Calculated properties

U3PaLi3S8 (R-3m) by r²SCAN => cell volume per atom 23.1 A^3/atom
Ga4Ba2PSe7 (P2), far pair by MACE-MPA-0 (machine-learned potential) => pair interaction energy E_int (negative values indicate attraction) 0.088 eV
rhombohedral lanthanum aluminate, +4.5% shear strain between [0001] and [11-20] by LDA => electron effective mass 0.61 m0
Ge5Si2C (P3m1), +1.5% uniaxial strain along [11-20] by GFN1-xTB (tight binding) => lowest optical-branch frequency at the BZ center (negative for an imaginary mode) 48.93 1/cm
CaKSbI6 (P312) by r²SCAN+rVV10 => magnitude of C_Q(Ca) 0.141 MHz, maximum calcium nuclear quadrupole resonance (NQR) frequency 0.030 MHz, electric field gradient (EFG) V_zz at antimony nuclei -0.23 ×10²¹ V/m², asymmetry parameter η of the Sb EFG tensor 0.00, magnitude of C_Q(Sb) 3.03 MHz, maximum antimony nuclear quadrupole resonance (NQR) frequency 0.908 MHz
PtCo2Sc5 (I4/mcm) by r²SCAN => modulus of the Sc atomic spin moment with SO coupling 0.13 μB, modulus of the Co atomic spin moment with SO coupling 0.64 μB, spin contribution to the total magnetic moment with SOC 0.06 μB per formula unit
RhNbGe (F-43m) by r²SCAN+rVV10, Reuss's bound at 300 K => B_R (300 K, r2SCAN) 189.7 GPa
CaB2S4 (Cccm), at 600 K by r²SCAN => median group velocity v_g of the heat carriers in the direction of maximum thermal conductivity 3.4 km/s, median τ of heat-carrying phonons along the κ_max direction 1.8 ps
Cs2KMnC6N6 (P21/c) by r²SCAN => electric field gradient (EFG) V_zz at cesium nuclei -2.91 ×10²¹ V/m², asymmetry parameter η of the Cs EFG tensor 0.66, magnitude of C_Q(Cs) 0.241 MHz, maximum cesium nuclear quadrupole resonance (NQR) frequency 0.049 MHz, electric field gradient (EFG) V_zz at potassium nuclei 0.59 ×10²¹ V/m², asymmetry parameter η of the K EFG tensor 0.88
fcc Al(111)/rocksaline MgMoN2(0001) interface by r²SCAN+rVV10 with HSE06 band edges (remark: this method failed a lab check: a barrier's change between two metals on one substrate) => Schottky barrier Φ_n 1.47 eV, Schottky barrier Φ_p -0.19 eV
Ga5InTe3Se3 (Cm) by PET-OMAD-S+D3(BJ) (machine-learned potential) => heat of formation -0.36 eV per atom
rock-salt GdSb(100)/zinc-blende AlSb(100) interface by r²SCAN+rVV10 with HSE06 band edges (remark: this method failed a lab check: a barrier's change between two metals on one substrate; 4f levels left out) => Schottky barrier Φ_n 1.50 eV, Schottky barrier Φ_p 0.06 eV
CdSnPbSe3 (I4mm), on the lattice of PbSnZnSe3 by HSEsol => calculated band gap 0.00 eV
AlCsSe2 (C2/c) by PET-OMAD-S (machine-learned potential) => lowest optical-branch frequency at the BZ center (negative for an imaginary mode) 32.62 1/cm
Ti4FeS8 (C2/m), (11-1) surface plane, top layer 2 S, then 2 Ti by r²SCAN => surface relaxation Δz of the outer S atoms (relative to the slab center, outward positive) 0.13 angstrom
Cu2Cs3I5 (Pnma) by LDA (remark: it relaxed far from the starting structure) => calculated band gap 2.45 eV; vs observed: optical gap = 4.25 eV (as the lowest-energy peak, at 10 K, by photoluminescence excitation spectroscopy, on a single crystal)
In2Sr2O5 (C2/m), In-site Sn, in the growth that favours it most by r²SCAN with HSE06 band edges => formation energy at the VBM for charge state +1 -2.15 eV, formation energy at the VBM for charge state 0 0.86 eV
InZnMg2LiO5 (Cm) by r²SCAN => mass density 5.29 g/cm³, formation energy with respect to competing phases 34 meV per atom, E_coh per atom 4.56 eV per atom
In3Rh2Ba3 (Cmcm) by r²SCAN => electron occupation of the 5p subshell per indium atom 2.4, mean energy of the filled indium 5p states measured from the Fermi level -1.87 eV
Ba2ZnBiP (P21/m), holes by HSE06 + spin-orbit coupling => S at carrier concentration 1e+18 cm⁻³ and T = 300 K 330 uV/K, S at carrier concentration 1e+19 cm⁻³ and T = 300 K 156 uV/K, S at carrier concentration 1e+20 cm⁻³ and T = 300 K 60 uV/K
tetragonal TaO2(110)/cubic BAs(111)A interface, lattice match 3 by r²SCAN+rVV10 with HSE06 band edges (remark: this method failed a lab check: a barrier's change between two metals on one substrate) => Schottky barrier Φ_n 1.41 eV, Schottky barrier Φ_p 0.347 eV
WLa4As2Te (P2/m) by HSE12 (remark: doubtful: the run may have ended in a false, metastable or unconverged electronic or spin state) => lowest optical-branch frequency at the BZ center (negative for an imaginary mode) -197.8 1/cm
AuCsSe2 (P4/mbm) by MACE-MPA-0 (machine-learned potential) => heat of formation -0.62 eV per atom
Al2CuRu (Cmme) by r²SCAN => reflectance at 450 nm 42 %, reflectance at 550 nm 42 %, reflectance at 633 nm 43 %, reflectance at 650 nm 43 %
BiInPd2Zr2 (I-42d) by r²SCAN => electron effective mass 0.60 m0
amorphous Ge–Te–Se (11 at.% Ge, 50 at.% Te and 39 at.% Se) by r²SCAN with HSE06's shift (remark: a learned potential made the glass) => refractive index at 1550 nm 3.671
Pd2Co3Fe2 (C2/m) by GGA-PBEsol => heat of formation 0.07 eV per atom
GeSi7C8 (F-43m) by GGA-PBEsol => lowest optical-branch frequency at the BZ center (negative for an imaginary mode) 201.0 1/cm, average high-frequency dielectric constant 7.213, Tr(κ_L)/3 at room temperature 197.1 W m⁻¹ K⁻¹, isotropic average of the lattice thermal conductivity tensor at room temperature in the absence of isotopic disorder 257.0 W m⁻¹ K⁻¹, mean long-wavelength refractive index 2.686, refractive index difference n_e − n_o 0.000
GaSb/AlAs0.5Sb0.5 on In0.55Ga0.45As(001) by HSE06 + spin-orbit coupling => conduction band offset E_c(AlAs0.5Sb0.5) − E_c(GaSb) -0.0240 eV, valence band offset E_v(GaSb) − E_v(AlAs0.5Sb0.5) 0.940 eV, calculated bandgap of GaSb 0.650 eV, calculated bandgap of AlAs0.5Sb0.5 1.57 eV
In2ZnRh4Fe (P4/mmm) by r²SCAN => heat of formation -0.44 eV per atom
Cu2CdB2O6 (P21/c) by r²SCAN => b-axis hole mass m_h,b 2.7 m0
Sn2Al2Ca2O9 (Pbcn), O-site N, site 4c at 0 0.47 0.25, in the growth that favours it most by r²SCAN with HSE06 band edges => formation energy at the VBM for charge state +1 1.52 eV, formation energy at the VBM for charge state 0 2.81 eV, formation energy at the VBM for charge state -1 5.70 eV